Within r2SCAN, hexagonal NbB$_2$ (remark: without LO-TO splitting) is found to have a maximum zone-center phonon frequency (no LO-TO splitting) of 796 cm^-1.
intermetallic Cs$_4$BaSr$_3$Bi$_4$ (I-42m) was studied in PET-OMat-S (machine-learned potential) (remark: without LO-TO splitting), where its maximum zone-center phonon frequency (no LO-TO splitting) equals 125 cm^-1.
Within r2SCAN, intermetallic Zr$_2$TiPt (P4/mmm) (remark: without LO-TO splitting) is found to have a maximum zone-center phonon frequency (no LO-TO splitting) of 242 cm^-1.
AgHg$_2$BSe$_4$ (I-4) (-0.8% biaxial strain parallel to (001)) was studied in optPBE-vdW (remark: without LO-TO splitting), where its maximum zone-center phonon frequency (no LO-TO splitting) equals 504 cm^-1.
hafnium copper sulfide (HfCu$_3$S$_4$) (P-43m) (using the HfAg$_3$S$_4$ cell parameters) was studied in HISS (remark: without LO-TO splitting), where its maximum zone-center phonon frequency (no LO-TO splitting) equals 407 cm^-1.
Zn2LaSi2 (P4/mmm) was studied in PET-OMAD-S (machine-learned potential) (remark: without LO-TO splitting), where its maximum zone-center phonon frequency (no LO-TO splitting) equals 417 cm^-1.
barium zinc tin sulfide (BaZnSnS$_4$) (Fdd2) was studied in r2SCAN+rVV10 (remark: without LO-TO splitting), where its maximum zone-center phonon frequency (no LO-TO splitting) equals 388 cm^-1.
calcium aluminum sulfide (CaAl$_2$S$_4$) (R-3m) (+4.5% shear deformation between [1-100] and [0001]) was studied in r2SCAN+D3(BJ) (remark: without LO-TO splitting), where its maximum zone-center phonon frequency (no LO-TO splitting) equals 599 cm^-1.
Within r2SCAN, HfTeF2 (R3m) (remark: without LO-TO splitting) is found to have a maximum zone-center phonon frequency (no LO-TO splitting) of 496 cm^-1.
Within PBEsol, lanthanum indium oxide (La$_4$In$_5$O$_{13}$) (Pbam) (remark: without LO-TO splitting) is found to have a maximum zone-center phonon frequency (no LO-TO splitting) of 539 cm^-1.
Within r2SCAN+rVV10, silver tantalum selenide (Ag$_3$TaSe$_4$) (P-43m) (remark: without LO-TO splitting) is found to have a maximum zone-center phonon frequency (no LO-TO splitting) of 250 cm^-1.
Within HSE06, Sb$_3$Se$_2$ (R-3m) (-3.6% (0001) biaxial strain, out-of-plane dimension fixed) (remark: without LO-TO splitting) is found to have a maximum zone-center phonon frequency (no LO-TO splitting) of 196 cm^-1.
wurtzite MgSe (P63mc) (-1% biaxial strain in the (0001) plane) was studied in r2SCAN (remark: without LO-TO splitting), where its maximum zone-center phonon frequency (no LO-TO splitting) equals 302 cm^-1.
FeIr2Cd3 (P4/mmm) (on the lattice of FeIr2Al3) was studied in BEEF-vdW (remark: without LO-TO splitting), where its maximum zone-center phonon frequency (no LO-TO splitting) equals 333 cm^-1.
Within PET-OMAD-S (machine-learned potential), Ge5C (P-6m2) (on the lattice of Si5C) (remark: without LO-TO splitting) is found to have a maximum zone-center phonon frequency (no LO-TO splitting) of 689 cm^-1.
intermetallic Y$_2$PdZn (P4/mmm) was studied in PBEsol (remark: without LO-TO splitting), where its maximum zone-center phonon frequency (no LO-TO splitting) equals 177 cm^-1.
Hf$_3$NbC$_2$N$_2$ (P4mm) was studied in MACE-MPA-0 (machine-learned potential) (remark: without LO-TO splitting), where its maximum zone-center phonon frequency (no LO-TO splitting) equals 573 cm^-1.
Pb2ZnSSe2 (P-3m1) (on the lattice of Pb2SnSSe2) was studied in PET-OMat-S (machine-learned potential) (remark: without LO-TO splitting), where its maximum zone-center phonon frequency (no LO-TO splitting) equals 181 cm^-1.
BaAu2Ga2 (I4/mmm) (+2.25% uniaxial strain along [001], other dimensions held) was studied in HSE06 (remark: without LO-TO splitting), where its maximum zone-center phonon frequency (no LO-TO splitting) equals 156 cm^-1.
indium aluminum nitride (InAl$_2$N$_3$) (I-4m2) (at a pressure of 20 GPa) was studied in PBEsol (remark: without LO-TO splitting), where its maximum zone-center phonon frequency (no LO-TO splitting) equals 791 cm^-1.
Within PBEsol, intermetallic NbAu$_2$ (I4/mmm) (remark: without LO-TO splitting) is found to have a maximum zone-center phonon frequency (no LO-TO splitting) of 196 cm^-1.
SiO2 (C2) was studied in r2SCAN (remark: without LO-TO splitting), where its maximum zone-center phonon frequency (no LO-TO splitting) equals 1250 cm^-1. As measured, SiO2 (rutile (stishovite), P42/mnm) has a highest zone-centre phonon of 967 cm⁻¹ (Raman scattering).
Within PET-OMAD-S (machine-learned potential), CaSiN$_2$ (I-42d) (remark: without LO-TO splitting) is found to have a maximum zone-center phonon frequency (no LO-TO splitting) of 898 cm^-1.
LaBiO$_2$Se (P2$_1$/m) (uniaxial strain ∥ [001]: +3%, transverse dimensions constant) was studied in r2SCAN (remark: without LO-TO splitting), where its maximum zone-center phonon frequency (no LO-TO splitting) equals 412 cm^-1.